Computed values

Crystal	Space group	System	Functional	Remark	Result	lab value
BaTi(AsO4)2	C2/m	-	r2SCAN	-	atomic volume 15 Å³ per atom	-
cubic Ta₃InC	Pm3̄m, no. 221	-	LDA	-	wavenumber of the lowest-lying optical phonon at the Brillouin zone centre (negative if imaginary) 119.0 cm^-1	-
orthorhombic KCuCl₃	Pnma, no. 62	-	r2SCAN	-	crystallographic density Dx 2.95 g cm⁻³; energy relative to competing phases 9 meV/atom; crystal binding energy relative to isolated atoms 3.09 eV atom⁻¹	KCuCl3 (monoclinic, P21/c): density = 2.86 g/cm³
cubic PtZn	Pm3̄m, no. 221	(210) facet	PBE	-	specific surface energy 1.2 J/m²	-
tetragonal LaAlGe	I4₁md, no. 109	at 0.5 GPa	PBEsol	doubtful	density of electronic states g(E) within roughly 0.2 eV on either side of the Fermi level 0.181 states/eV per atom	-
tetragonal Sr₂CoReO₆	I4/m, no. 87	-	r2SCAN	-	crystallographic density Dx 7.05 g cm⁻³; energy relative to competing phases -17 meV/atom; crystal binding energy relative to isolated atoms 5.63 eV atom⁻¹	-
Li4HgP2	R3m	-	a learned potential, at 300 K with vibrations, on a structure that the potential relaxed and DFT didn't	-	MLIP atomic volume at 300 K with phonon contributions 15.67 Å³ per atom	-
beta-V2O5	P21/m	-	HSE06	-	calculated energy gap 2.9 eV	V2O5 (orthorhombic layered (Pmmn)): optical gap = 2.38 eV (optical reflectance)